First-principles data

Calculations on WCu4 (I4/mmm) with SG4 yield a calculated band gap of 0.00 eV.

With HSE06, we obtain for beta-Be3N2 a calculated band gap of 4.65 eV. When Be3N2 (Ia-3) is measured, the band gap is 3.8 eV (film, ellipsometry).

With HSE06, we obtain for Ba2Ir3InSn4 (P-4m2) a calculated band gap of 0.00 eV.

With HSE06, we obtain for Ce2ZrGeN5 (Cmc21) a calculated band gap of 0.38 eV.

With optB88-vdW, we obtain for GeC (R3m) (on the lattice of SiC) a calculated band gap of 2.19 eV.

With LDA, we obtain for Ca2MnAg3Ge4 (C222) a calculated band gap of 0.00 eV.

Calculations on Mg2P2Se6 (P-31c) with HSE06+D3 yield a calculated band gap of 2.97 eV.

Calculations on Ru2CuAl (Fm-3m) with PBEsol+SOC yield a calculated band gap of 0.00 eV.

With r2SCAN, we obtain for NbGe6 (I4/mmm) a calculated band gap of 0.00 eV.

With HSE06, we obtain for EuMg7Ga8Al8O32 (C2) a calculated band gap of 0.43 eV.

Calculations on Ba2GaSnS5 (Cmc21) with HSE06 yield a calculated band gap of 0.00 eV.

With HSE06, we obtain for RbLaSiO4 (P212121) a calculated band gap of 6.48 eV.